Simulation summary

Within HSE06, with the vacuum from r2SCAN+rVV10, the (100) surface of beta-Ga2O3 in C2/m is found to have a surface ionisation energy (IE) of the most stable crystal face calculated with HSE06 of 8.06 eV and a surface HSE06 electron affinity of 3.82 eV. Experimentally, the (100) surface of Ga2O3 (C2/m) has a surface electron affinity of 4 eV (single crystal, (100) face, photoemission spectroscopy).